DFT results

Task: estimate the r2SCAN+rVV10 result for Ag2SiTe2Se in Cmc21.
Answer: calculated band gap 0.66 eV

Q: What does HSE06 hybrid DFT give for InS in I4/mmm?
A: The calculated band gap is 0.62 eV.
When InS (orthorhombic, Pnnm) is measured, the band gap is 2.11 eV (single crystal, 10 K, optical absorption).

Q: What does r2SCAN-L give for NbMo7 in No. 123?
A: The calculated band gap is 0.00 eV.

Task: estimate the HSE06 hybrid DFT result for BaGa2SiS6 in P1 (no spin).
Answer: calculated band gap 3.86 eV
As measured, BaGa2SiS6 (trigonal, R3) has a band gap of 3.75 eV.

Q: What does HSE06 hybrid DFT give for a chemically disordered alloy of SrGe0.875Si0.125O3 in No. 15?
A: The calculated band gap is 5.35 eV.

Task: estimate the HSE06 hybrid DFT result for a chemically disordered alloy of GdSc0.875Al0.125O3 in No. 62.
Answer: calculated band gap 6.20 eV

Q: What does mTASK give for Ba4CuAuAs2 in No. 123 (1 + 1 superlattice)?
A: The calculated band gap is 1.14 eV.

Q: What does BLYP+D3(BJ) give for B1 MgSe?
A: The calculated band gap is 2.06 eV.
Experimentally, MgSe (zincblende, F-43m) has a band gap of 4.0 eV.

Q: What does TASK give for C54 TiSi2 (+2% biaxial strain in the (010) plane)?
A: The calculated band gap is 0.00 eV.
In the lab, unstrained TiSi2 (face-centred orthorhombic, Fddd) shows a band gap of 0 eV (a metal, no gap).

Q: What does r2SCAN+rVV10 give for La4PtPTe2 in No. 10?
A: The calculated band gap is 0.00 eV.

Q: What does HSE06 hybrid DFT give for a chemically disordered alloy of GdSc0.5Ga0.5O3 in No. 62?
A: The calculated band gap is 6.16 eV.

Task: estimate the r2SCAN meta-GGA result for Cm(IO3)3 in No. 14.
Answer: calculated band gap 3.59 eV